Benchmark for Tb3Fe5O12 (Ia-3d)

Lattice constant a. Calculations give 12.4 Å with HSE, 12.41 Å with r2SCAN+U, 12.37 Å with r2SCANh, 12.11 Å with LDA, 12.45 Å with GGA-PBE, 12.39 Å with PBE0, 12.38 Å with PBE+D3, 12.35 Å with r2SCAN0, 12.35 Å with r2SCAN+D4, 12.66 Å with vdW-DF2, 12.59 Å with BLYP, 12.37 Å with r²SCAN, 12.52 Å with BEEF-vdW and 12.27 Å with GGA-PBEsol. Experiment gives 12.435 Å (diffraction), 12.45 Å (garnet) and 12.436 Å (garnet, 298 K).

Volume. Calculations give 11.9 Å³/atom with PBE0, 12.22 Å³/atom with B3LYP, 11.83 Å³/atom with r²SCAN, 12.06 Å³/atom with GGA-PBE, 11.82 Å³/atom with r2SCANh, 11.54 Å³/atom with GGA-PBEsol, 11.67 Å³/atom with PBEsol, at 300 K with vibrations, on the crystal relaxed again in that, 12.34 Å³/atom with revPBE, 11.1 Å³/atom with LDA, 12.09 Å³/atom with r2SCAN+U, at 300 K with vibrations, 11.82 Å³/atom with revTPSS, 11.9 Å³/atom with optB88-vdW, 11.78 Å³/atom with optB86b-vdW and 11.9 Å³/atom with HSE. Experiment gives 12.02 Å³/atom (diffraction).

Density. Calculations give 6.58 g/cm³ with r2SCAN+U. In the lab it is 6.53 g/cm³ (garnet).